{"compound": "Al5P4Sb", "space_group": "R3m", "system": "+1% biaxial strain in the (0001) plane", "method": "HSEsol", "theoretical band gap [eV]": 0.62}
{"compound": "Ba2Ta2O7", "space_group": "Cmcm", "method": "DFT (r2SCAN)", "electrons per atom (filled shells, Ba 5p)": 5.9, "band centre from the valence band top (filled shells, Ba 5p) [eV]": -9.98, "electrons per atom (filled shells, Ta 5d)": 2.4, "band centre from the valence band top (filled shells, Ta 5d) [eV]": -3.33, "electrons per atom (filled shells, O 2p)": 5.0, "band centre from the valence band top (filled shells, O 2p) [eV]": -2.03}
{"compound": "Ge2Mg2Ru", "space_group": "No. 12", "method": "DFT (r2SCAN)", "nearest neighbours (Ru–Ge) [Å]": 2.39, "nearest neighbours (Mg–Ge) [Å]": 2.79}
{"compound": "bismuth niobate", "space_group": "No. 88", "experiment": "BiNbO4 (Pnna): highest zone-centre phonon = 894 cm⁻¹ (powder, Raman scattering at room temperature)", "method": "PET-MAD-S 1.6 (machine-learned potential)", "remark": "without LO-TO splitting", "highest zone-center phonon [cm-1]": 758}
{"compound": "Ba3(AsO4)2", "space_group": "R-3m", "system": "As vacancy", "method": "r2SCAN with HSE06 band edges", "unpaired electrons (charge -5)": 0.00}
{"compound": "AsDyS", "space_group": "No. 62", "method": "DFT (r2SCAN)", "interband ε2 (0.5 eV)": 22, "interband ε2 (0.75 eV)": 25, "interband ε2 (1 eV)": 21, "interband ε2 (1.25 eV)": 18, "interband ε2 (1.5 eV)": 19, "interband ε2 (2 eV)": 15}
{"compound": "Sn6V6Y", "space_group": "No. 191", "method": "r2SCAN+rVV10", "magnetic moment [μB/atom]": 0.00}
{"compound": "InNSc2Ti", "space_group": "No. 123", "method": "DFT (r2SCAN)", "plasma frequency [eV]": 2.70, "rms Fermi velocity [×10⁵ m/s]": 3.37, "resistivity times mean free path [×10⁻¹⁶ Ω m²]": 22.9, "lowest plasma frequency [eV]": 2.47, "highest plasma frequency [eV]": 3.12, "resistivity times mean free path along best axis [×10⁻¹⁶ Ω m²]": 18.1}